BLYP predicts that Lu5Ge3 (P6_3/mcm, hexagonal) has an E_form of -0.68 eV/atom. Experimentally, it has a formation enthalpy of -744.8 kJ/mol (298.15 K). r2SCAN+D4 predicts that AgSbO2 (C2/c, monoclinic) has a lowest Γ-point phonon frequency excluding acoustic modes (imaginary reported as negative) of 25.81 cm^-1, an average high-frequency dielectric constant of 5.736 and a long-wavelength index of refraction (isotropic average) of 2.395.